Calculated properties

formula	space group	system	theory	remark	result	expt.
Mo3Au	Pm-3n	-	PBEsol+DMFT	-	γ 7.708 mJ/(mol K²)	-
Hf7As2P2	Imm2	-	DFT-r2SCAN	-	energy above the convex hull 24 meV per atom; cohesive energy E_c 6.23 eV/atom; N(E_F) 0.52 per eV per atom; unrenormalised electronic heat capacity coefficient 13.6 mJ/(mol K²); calculated density 11.81 g/cc; formation enthalpy with spin-orbit coupling -1.046 eV/atom	-
Y2ScAl2	Immm	-	DFT-r2SCAN	-	energy above the convex hull 31 meV per atom; cohesive energy E_c 4.27 eV/atom; N(E_F) 0.55 per eV per atom; unrenormalised electronic heat capacity coefficient 6.45 mJ/(mol K²); calculated density 3.63 g/cc	-
PdSnF6	P-31c	-	DFT-r2SCAN	-	C_V,m at 50 K 38.4 J/(mol K); C_V,m at 100 K 87.2 J/(mol K); C_V,m at 200 K 143.2 J/(mol K); C_V,m at 298 K 168.0 J/(mol K); C_V,m at 600 K 190.4 J/(mol K); C_V,m at 1000 K 196.0 J/(mol K)	-
Ba3Ca2Bi3	P6_3/mcm	-	r2SCAN+rVV10	-	energy above the convex hull 56 meV per atom; cohesive energy E_c 3.41 eV/atom; N(E_F) 0.009 per eV per atom; unrenormalised electronic heat capacity coefficient 0.16 mJ/(mol K²); calculated density 5.97 g/cc; formation enthalpy with spin-orbit coupling -1.046 eV/atom	-
BaPd2Sb2	I4/mmm	+2.4% uniaxial strain along [100]	PBEsol+DMFT	-	γ 4.830 mJ/(mol K²)	-
ZrRuCo4	F-43m	-2% biaxial strain in the (001) plane	PBEsol+DMFT	-	γ 70.44 mJ/(mol K²)	-
perovskite CuSeO3	-	-	DFT-r2SCAN	-	phonon entropy at 50 K 7.5 J/(mol K); phonon entropy at 100 K 27.5 J/(mol K); phonon entropy at 200 K 69.5 J/(mol K); phonon entropy at 298 K 104.0 J/(mol K); phonon entropy at 600 K 179.0 J/(mol K); phonon entropy at 1000 K 239.5 J/(mol K)	CuSeO3 (orthorhombic, Pbca): standard entropy 103.5 J/(mol K) (298 K)
MgBi2	Cmcm	-	r2SCAN+rVV10	-	energy above the convex hull 137 meV per atom; cohesive energy E_c 2.34 eV/atom; N(E_F) 0.46 per eV per atom; unrenormalised electronic heat capacity coefficient 3.24 mJ/(mol K²); calculated density 8.76 g/cc; formation enthalpy with spin-orbit coupling -0.024 eV/atom	-
Ac2Au4ZnSi3	P-4m2	-	DFT-r2SCAN	-	energy above the convex hull 0.0 meV per atom; cohesive energy E_c 4.28 eV/atom; N(E_F) 0.37 per eV per atom; unrenormalised electronic heat capacity coefficient 8.6 mJ/(mol K²); calculated density 11.11 g/cc; formation enthalpy with spin-orbit coupling -0.687 eV/atom	-
low-temperature Mn4Al11	-	-	DFT-r2SCAN	-	C_V,m at 50 K 36 J/(mol K); C_V,m at 100 K 146 J/(mol K); C_V,m at 200 K 279 J/(mol K); C_V,m at 298 K 326 J/(mol K); C_V,m at 600 K 362 J/(mol K); C_V,m at 1000 K 369 J/(mol K)	-
La2BiInO7	Imma	-	DFT-r2SCAN	-	phonon entropy at 50 K 20 J/(mol K); phonon entropy at 100 K 69 J/(mol K); phonon entropy at 200 K 173 J/(mol K); phonon entropy at 298 K 256 J/(mol K); phonon entropy at 600 K 428 J/(mol K); phonon entropy at 1000 K 563 J/(mol K)	-
NiSn2	Fm-3m	-	PBEsol+DMFT	-	γ 3.210 mJ/(mol K²)	-
HfCrN	P4/nmm	+1% uniaxial strain along [001]	PBEsol+DMFT	-	γ 4.956 mJ/(mol K²)	-
melt-quenched amorphous InSnGaAlOx (In:Sn:Ga:Al = 50:27:14:9)	-	-	r2SCAN+rVV10	a learned potential made the glass	vibrational contribution to the entropy at room temperature 2.48 k_B per atom; vibrational zero-point energy 66.7 meV per atom	-
AgCo4	I4/m	-	PBEsol+DMFT	-	γ 104.15 mJ/(mol K²)	-
Hg2RuF6	C2/m	-	r2SCAN+rVV10	-	energy above the convex hull 0.0 meV per atom; cohesive energy E_c 3.20 eV/atom; N(E_F) 0.19 per eV per atom; unrenormalised electronic heat capacity coefficient 4.14 mJ/(mol K²); calculated density 7.58 g/cc; formation enthalpy with spin-orbit coupling -1.692 eV/atom	-
Sr2PtSn6	Amm2	-	DFT-r2SCAN	-	energy above the convex hull 50 meV per atom; cohesive energy E_c 3.72 eV/atom; N(E_F) 0.37 per eV per atom; unrenormalised electronic heat capacity coefficient 7.92 mJ/(mol K²); calculated density 6.90 g/cc; formation enthalpy with spin-orbit coupling -0.505 eV/atom	-
ordered Ge0.2Si0.8	Imma	-	DFT-PBEsol	-	lowest zone-center optical phonon frequency (negative if imaginary) 75.40 cm-1; mean linear thermal expansivity at room temperature 2.247 ×10⁻⁶ K⁻¹; Gruneisen gamma at room temperature 0.359; isobaric heat capacity at room temperature 20.61 J/(mol K); entropy at 298.15 K 22.81 J/(mol K)	-
ZrCu2Al4	P2_1/m	-	DFT-r2SCAN	-	energy above the convex hull 57 meV per atom; cohesive energy E_c 4.35 eV/atom; N(E_F) 0.16 per eV per atom; unrenormalised electronic heat capacity coefficient 2.59 mJ/(mol K²); calculated density 5.05 g/cc	-
RuCoNi2	Imm2	-1.5% uniaxial strain along [001]	PBEsol+DMFT	-	γ 26.368 mJ/(mol K²)	-
Ag2CrO4	Fd-3m	-	DFT-r2SCAN	-	phonon entropy at 50 K 31.5 J/(mol K); phonon entropy at 100 K 77.7 J/(mol K); phonon entropy at 200 K 149.1 J/(mol K); phonon entropy at 298 K 201.6 J/(mol K); phonon entropy at 600 K 308.0 J/(mol K); phonon entropy at 1000 K 392.7 J/(mol K)	Ag2CrO4 (Pnma): standard entropy 217.6 J/(mol K) (298.15 K, evaluated compilation)
CaGa5Si3	P21/m	-	PET-MAD, harmonic, at constant volume, on a structure that the potential relaxed and DFT didn't	-	MLIP harmonic C_V(298 K) 202.5 J/(mol K)	-
L12 TaCo3	Pm-3m	+1.5% biaxial strain in the (001) plane	PBEsol+DMFT	-	γ 12.456 mJ/(mol K²)	-